Calculated properties

Ba3Zn2Bi4 (C2/m, #12) was studied in r2SCAN+rVV10, where its CIELAB lightness equals 73, its a* (CIELAB colour) equals 2, its CIELAB yellow-blue coordinate b* equals -1 and its chroma in the CIE L*a*b* colour space equals 2.
Within DFT-r2SCAN, HfZr2Pd2 (P4/mbm, #127) is found to have a first-neighbor distance r(Zr–Pd) of 2.74 Å and a first-neighbor distance r(Hf–Pd) of 3.01 Å.
Within r2SCAN+rVV10, the cubic HfO2(110)/MoO3(100) interface is found to have a separation work of 0.688 J/m², a shortest interatomic distance across the interface of 2.21 Å and an interface dipole potential of -0.590 eV.
AgIn4AlTe8 (P-42m) was studied in DFT-r2SCAN (remark: doubtful), where its directional harmonic mean hole mass ⟨1/m_h*⟩⁻¹ equals 0.810 mₑ.
Within r2SCAN with HSE06 band edges, a F atom occupying a Se lattice site (F_Se) in TlPt2Se3 (P-3m1, #164) is found to have a (0/+) defect level above the top of the valence band of 0.29 eV, a (0/+) defect level below the bottom of the conduction band of 0.70 eV, a (-/0) defect level above the top of the valence band of 0.73 eV and a (-/0) defect level below the bottom of the conduction band of 0.26 eV.
Within r2SCAN+SOC, Ag2Al2TeSe3 (C2) is found to have a Seebeck coefficient at zero doping and T = 900 K of -775 μV/K.
GeS2 (Fdd2) (+4.5% shear strain between [001] and [010]) was studied in PBE0, where its computed minimum direct band gap equals 4.390 eV.
Within r2SCAN+D3(BJ), Ruddlesden–Popper Sr3Ti2O7 (I4/mmm) is found to have a volume of 12.8 Å3/atom. Experiment gives it a volume of 12.92 Å³/atom (diffraction).
the SiC(100) [F-43m]/YInO3(10-10) interface was studied in r2SCAN+rVV10, where its shortest interatomic distance across the interface equals 1.64 Å.
Within r2SCAN+U, MgNi2O4 (Cm, #8) is found to have a bulk/shear modulus ratio of 2.67, a P-wave velocity V_P of 7.36 km/s, a speed of sound (transverse waves) of 3.68 km/s, a Debye-averaged speed of sound of 4.13 km/s, a Debye temp. of 573 K and a minimum lattice thermal conductivity κ_min of 1.8 W/mK.
SrAu2S2 (I41/amd, #141) was studied in r2SCAN+rVV10, where its m_n* parallel to the (001) plane equals 0.64 mₑ and its electron m* (∥ c) equals 0.28 mₑ.
Within DFT-r2SCAN, Ba3InP3 (Cmce) is found to have a volume of 32.6 Å3/atom.